DFT results

Crystal & Space group & System & Method & Volume per atom [Å^3/atom] & expt. \\
\hline
CuNiO$_6$ & R$\bar{3}$ & - & r²SCAN & 8.8 & - \\
Ge$_{10}$Si$_9$W$_{10}$ & Amm2 & - & r²SCAN & 15.0 & - \\
InO$_5$Sr$_4$ & I4 & - & r²SCAN+rVV10 & 16.6 & - \\
Cs$_2$KO$_{12}$Pu$_3$ & R$\bar{3}$m & - & r²SCAN & 18.5 & - \\
AsCdP & Pna2$_1$ & - & r²SCAN & 25.3 & - \\
In$_2$Rh$_3$Ti & Cmmm & - & r²SCAN & 15.9 & - \\
Ga$_2$MgPd$_2$ & P4/mbm & - & r²SCAN & 15.8 & - \\
LaSSbZn & R$\bar{3}$m & - & MACE-MPA-0 (machine-learned potential) & 26.9 & - \\
CsAlSi & P63/mmc & - & revPBE0 & 33.1 & - \\
C-type ytterbium pyrosilicate & - & - & r²SCAN & 12.7 & volume 12.62 Å³/atom (diffraction) \\
RbUO3I & P21/m & - & r²SCAN+rVV10 & 23.2 & - \\
Cu$_2$Sc$_3$Zr & P4/mmm & (001) plane strained biaxially by -1.2% & r²SCAN & 19.0 & - \\